Calculated properties

We ran HSE06 hybrid DFT on BiYOSe2 [#129] and found that its calculated energy band gap is 1.01 eV. When Bi2S3 [R-3c] is calculated with DFT (PBEsol), the calculated energy band gap is 0.95 eV. In experiments on Bi2S3 (orthorhombic, Pnma), the band gap is 1.3 eV.